DFT results

At the GW (G0W0 from r2SCAN) level, scheelite lutetium orthovanadate shows a theoretical band gap of 4.53 eV. Experiment gives LuVO4 (I41/amd) a band gap of 3.76 eV (optical absorption).